Rh's first ionisation energy is 720 kJ/mol.

What is the first ionisation energy of Pd? It is 804 kJ/mol.

The element Ag has a first ionisation energy of 731 kJ/mol.

The measured first ionisation energy of Cd is 868 kJ/mol.

The first ionisation energy of In is 558 kJ/mol.

The first ionisation energy of Sn is 709 kJ/mol.